Calculated properties

Compound & Symmetry & Case & Theory & Result & measured \\
\hline
Li$_{3}$AuS$_{2}$ & Ibam & - & r2SCAN & calculated Kane energy of the transition across the least direct gap 0.27 eV & - \\
CoCrSi$_{2}$(001) surface & P2$_{1}$ & 9.0 Å film & PBEsol & density of states within about 0.2 eV of the Fermi level 0.633 states/eV per atom; spin polarisation near the Fermi level -32.03 %; largest spin moment on one atom 2.449 μB & - \\
Mn$_{2}$Fe$_{2}$Cu & P4/mmm & - & r2SCAN & calculated band gap 0.00 eV & - \\
Be$_{2}$NI & P$\bar{4}$2$_{1}$m & - & r2SCAN+rVV10 & volume 18.1 Å³/atom & - \\
LiB$_{13}$C$_{2}$ & Imma & - & r2SCAN & calculated least direct gap 3.18 eV & - \\
ordered Hg$_{0.5}$Zn$_{0.5}$S(11$\bar{2}$0) surface & P3m1 & 7.9 Å film & PBEsol & surface ionization energy 5.94 eV & - \\
InSnTe2 & R-3m & - & r2SCAN+rVV10 & formation energy -0.32 eV/atom & - \\
rocksalt LaSb & Fm$\bar{3}$m & - & r2SCAN & density 6.12 g/cm³; energy above competing phases -291 meV/atom; cohesive energy 4.77 eV/atom; states at Fermi level 0.06 per eV per atom & cohesive energy = 4.73 eV per atom (heats of formation) \\
ordered Sr$_{0.5}$Ca$_{0.5}$Tl$_{7}$ & P4mm & - & PBEsol, Reuss's bound at 300 K & Reuss bulk modulus at 300 K by PBEsol 31.6 GPa & - \\
Sr$_{3}$RhSi & Amm2 & - & r2SCAN & density 3.96 g/cm³; cohesive energy 3.51 eV/atom & - \\
AlHfTaO$_{6}$ & P$\bar{3}$1c & - & PBE & magnetic moment 0.00 μB/atom & - \\
InHTe & P2$_{1}$3 & - & HSE06 & calculated band gap 2.97 eV & - \\
LaRhSn$_{2}$ & Cmcm & - & r2SCAN+rVV10 & formation energy -0.86 eV/atom & - \\
VNbN2 & P-6m2 & on the lattice of HfNbN2 & PBEsol & resistivity from phonons at 300 K (in the basal plane) 41.02 μΩ cm; resistivity from phonons at 300 K (along c) 41.34 μΩ cm; electron-phonon coupling constant λ 0.342; electrons' mean free path at 300 K 5.063 nm & - \\
body-centered cubic Na & - & +3.38% shear strain between [110] and [001] & PBEsol & density of states within about 0.2 eV of the Fermi level 0.460 states/eV per atom; mean Fermi velocity 10.69 10⁵ m/s; Drude plasma energy (mean over directions) 6.040 eV; resistivity times mean free path, ρλ (mean over directions) 13.93 10⁻¹⁶ Ω m²; energy relative to the unstrained cell 0.353 meV/atom; shear stress 0.143 GPa & unstrained Na (Im-3m): plasma energy = 5.91 eV (from optical plasma edge, core polarisation neglected) \\
B2 RuAl & Pm$\bar{3}$m & -1.5% biaxial strain in the (111) plane & PET-OMat-S (machine-learned potential) & volume 13.3 Å³/atom & unstrained RuAl (Pm-3m): volume = 13.39 Å³/atom (diffraction) \\
PbHf(PO$_{4}$)$_{2}$ & C2/m & - & r2SCAN+rVV10 & volume 13.8 Å³/atom & - \\
Ta$_{2}$N$_{3}$F & C2/m & start: r²SCAN & GW (G0W0@r2SCAN) & calculated band gap 3.03 eV & - \\
Ba$_{3}$Rh$_{2}$O$_{7}$ & I4/mmm & double counting: following, kelvin: 600 & PBEsol+DMFT at 600 K, paramagnetic & paramagnet's gap by DMFT 0.0 eV; mass enhancement by DMFT 1.5; electronic heat capacity coefficient γ by DMFT, per formula unit 37.3 mJ/(mol K²); paramagnet's largest lasting local moment along one axis by DMFT 0.4 μB; largest instantaneous local moment along one axis by DMFT 1.37 μB & - \\
Li$_{5}$Ni$_{2}$H$_{13}$ & P4/m & - & r2SCAN & density 1.59 g/cm³; energy above competing phases 84 meV/atom; cohesive energy 2.58 eV/atom & - \\
Al$_{6}$P$_{5}$As & P3m1 & - & CHGNet 0.3.0 (machine-learned potential) & volume 21.3 Å³/atom & - \\
Zn$_{2}$SnSe$_{4}$ & P$\bar{4}$2m & - & HSE06 & calculated band gap 1.46 eV & - \\
Li$_{2}$ZnIn$_{2}$ & P4/m & - & r2SCAN & width of the hyperbolic range of photon energy 0.00 eV; chroma C* 0.00; lightness L* 93; redness a* 0.00; yellowness b* 0.00; least plasma energy over polarisations 6.91 eV & - \\
KRuO$_{3}$ & R$\bar{3}$m & - & r2SCAN & formation energy -1.40 eV/atom & - \\